Compound; Space group; measured; Functional; Remark; Cell volume per atom [Å3/atom]
Ti₃C; Immm, No. 71; -; DFT (r2SCAN); -; 14.6
tetragonal thallium monoselenide; -; volume 28.02 Å³/atom (diffraction); DFT-PBEsol; -; 27.6
Mg3Pt2Sn; Pmc21; -; DFT (r2SCAN); -; 18.4
LiK₂Sb; R3m, No. 160; -; DFT (r2SCAN); doubtful: two programs disagree under PBEsol; 33.5